Calculated properties

Task: estimate the r2SCAN+U result for orthorhombic CuMnVO4 (space group No. 63).
Answer: volume 11.6 Å³ per atom
Experimentally, CuMnVO4 (Cmcm) has a volume of 11.67 Å³/atom (293 K, diffraction).

Task: estimate the r2SCAN and r2SCAN+rVV10 result for rhombohedral SrBi2Te4 (space group No. 166).
Answer: electronic dielectric constant 13.7, ε_ionic 22.3, refractive index 3.70, optical anisotropy Δn 0.694, optical reflectivity at photon energies below Eg 0.330 and electronic dipole polarizability 48.3 Å³ per formula unit

Task: estimate the DFT (r2SCAN) result for cubic TmIr2 (space group No. 227).
Answer: orbital-resolved DOS at EF for Tm 5d (eV⁻¹ per Tm atom) 0.43 and orbital-resolved DOS at EF for Ir 5d (eV⁻¹ per Ir atom) 0.53

Q: What does r2SCAN+rVV10 give for I-4 ZnAl2Te4(100) on F-43m TiNiSn(100)?
A: The work of separation W_sep is 1.18 J/m², the minimum interfacial distance is 2.45 angstrom and the dipole potential step across the interface is 1.00 eV.

Q: What does hybrid DFT (HSE06) give for RbBr2 (space group C2/m)?
A: The minimum optical phonon frequency ω_min at the Γ point (imaginary modes negative) is 19.66 cm-1.

Task: estimate the AMSET without the carriers' screening of phonons (r2SCAN's bands fitted to HSE06's, with spin-orbit coupling) result for orthorhombic Mg2HgS3 (space group No. 43).
Answer: POP share of the total hole scattering rate at 900 K (pure crystal) 95 %, thermoelectric power factor (PF) anisotropy ratio, best/worst axis, with hole doping optimized for the best axis (AMSET, T = 900 K) 2.1, AMSET best-axis power factor S²σ at optimal hole doping at 900 K 4.3 μW/(cm K²), electrical conductivity σ computed with AMSET for 10¹⁹ cm⁻³ hole doping at 900 K 1 S/cm and AMSET-calculated mobility at 900 K for a hole concentration of 10¹⁹ cm⁻³ 1 cm2/V·s

Q: What does r2SCAN+rVV10 give for a TiSb2(110)/RuO2(100) junction?
A: The work of separation W_sep is 3.34 J/m², the minimum interfacial distance is 1.86 angstrom and the contact potential difference Φ(TiSb2) − Φ(RuO2) is -0.928 eV.

Q: What does PET-MAD-S 1.6 (machine-learned potential) give for tetragonal Mg2Cd3ZnTe6 (space group No. 115)?
A: The minimum optical phonon frequency ω_min at the Γ point (imaginary modes negative) is 26.98 cm-1, the average lattice thermal conductivity at 300 K is 5.296 W/m-K, the κL perpendicular to c at 300 K is 5.829 W/m-K, the κph ∥ c at 300 K is 4.230 W/m-K and the average lattice thermal conductivity of the isotopically pure crystal at 300 K is 5.424 W/m-K.